formula  symmetry  functional  result  experimental value
orthorhombic CaH<sub>2</sub>  -  SCAN  lattice parameter a 5.868 angstrom; unit-cell parameter b 3.546 angstrom; c 6.742 angstrom  a = 5.925, b = 3.581, c = 6.776 Å (diffraction, on the paper's own axes)
rhombohedral Fr<sub>2</sub>GeTe<sub>3</sub>O<sub>12</sub>  R-3m, No. 166  r2SCAN  average Bader volume of Fr 34.4 Å³; average Bader volume of Ge 6.0 Å³; average Bader volume of Te 8.4 Å³; average Bader volume of O 13.1 Å³  -